Measured properties

## SrHo2Al2O7 (I4/mmm, Z = 2, powder X-ray diffraction)
Experimental results
unit cell volume: 267.6 Å³, or 11.15 Å³ per atom